Computed values

1. Ga0.938V0.062N (P63mc), random alloy: r2SCAN meta-GGA formation energy -0.65 eV per atom
2. titanium monosulfide (P-6m2): r2SCAN meta-GGA sunlight absorbed by an opaque piece 50 %, daylight through a 10 nm film 25 %, width of hyperbolic range 0.00 eV, mean interband ε2 from 800 to 2500 nm 23
3. LaMg2GaSn (I4mm): r2SCAN meta-GGA field gradient Vzz (La) 5.27 ×10²¹ V/m², field gradient's asymmetry (La) 0.00, quadrupole coupling size (La) 26.2 MHz, highest NQR line (La) 5.62 MHz, field gradient Vzz (Mg) 0.53 ×10²¹ V/m², field gradient's asymmetry (Mg) 0.87
4. Ca2Ni3GaGe4 (P-4m2): r2SCAN meta-GGA unscreened plasma energy of free electrons 4.89 eV, least unscreened plasma energy over polarisations 3.91 eV, lowest plasmon 15.18 eV, plasmonic quality −ε1/ε2 at 633 nm 0.09, sunlight absorbed by an opaque piece 41 %, daylight through a 10 nm film 37 %
5. inverse perovskite Yb3PbO: r2SCAN meta-GGA volume 21.8 Å³ per atom; vs measured: volume = 22.94 Å³/atom (diffraction)
6. YbAl3AmO7 (Cmm2): r2SCAN meta-GGA mean Bader basin volume (Yb) 14.2 Å³, mean Bader basin volume (Al) 3.5 Å³, mean Bader basin volume (Am) 19.4 Å³, mean Bader basin volume (O) 15.8 Å³
7. Ca(H2PO4)2·H2O (P-1): r²SCAN and r²SCAN+rVV10 electronic permittivity 2.35, ionic permittivity 3.29, refractive index 1.53, birefringence 0.046, reflectance below the gap 0.044, electronic polarisability 13.6 Å³ per formula unit; vs measured: refractive index = 1.5292
8. TiNi2Pt2 (P2/c), 2 + 2 superlattice: r²SCAN+rVV10 (remark: doubtful: it includes the strain energy of another functional's geometry) formation energy -0.22 eV per atom
9. C15 NbCr2 (Fd-3m), +0.8% uniaxial strain along [001]: r2SCAN meta-GGA density 7.901 g/cm³, mean distance to the nearest neighbour 2.578 Å, shortest distance from Nb to its first shell of neighbours 2.860 Å, longest distance from Nb to its first shell of neighbours 2.996 Å, mean transverse strain -0.315 %; vs measured: unstrained NbCr2 (Fd-3m): density = 7.76 g/cm³
10. PrCuSi (P63/mmc), neutral silicon vacancy, Si-rich: r2SCAN meta-GGA formation energy 2.69 eV
11. ordered Pb2CdSe2.5Te0.5 (P-3m1): WC volume 27.0 Å³ per atom
12. ordered Cd0.5Zn0.5In2O4 (R3m), +0.8% biaxial strain in the (0001) plane: HSE06 hybrid DFT (remark: without LO-TO splitting) highest zone-center phonon 635 cm⁻¹